Computed values

SevenNet-l3i5 (machine-learned potential) run on Ga2Ti5ZrC2 (#38) finished: formation energy = -0.69 eV per atom
vdW-DF-cx run on CrB-type HfAl (Cmcm) (remark: doubtful: it includes the strain energy of another functional's geometry) finished: formation energy = -0.40 eV per atom; vs experiment: formation enthalpy = -79.79 kJ/mol (direct synthesis calorimetry)
r2SCAN run on PtPd3As8 (#148) finished: formation energy = -0.41 eV per atom
r2SCAN+rVV10 run on NpLiRb2Cl6 (#225) finished: formation energy = -2.34 eV per atom
LDA run on SnHg3Se4 (I4/mmm) (remark: doubtful: it includes the strain energy of another functional's geometry) finished: formation energy = -0.28 eV per atom
BLYP run on ZrS3 (P21/m) (remark: it relaxed far from the starting structure) finished: formation energy = -1.24 eV per atom; vs experiment: formation enthalpy = -619.8 kJ/mol (powder, assessed value from Chemical Thermodynamics of Zirconium)
r2SCAN+rVV10 run on FeGeTe3 (#12) finished: formation energy = 0.05 eV per atom
WC run on MgAgAuY (#216) finished: formation energy = -0.60 eV per atom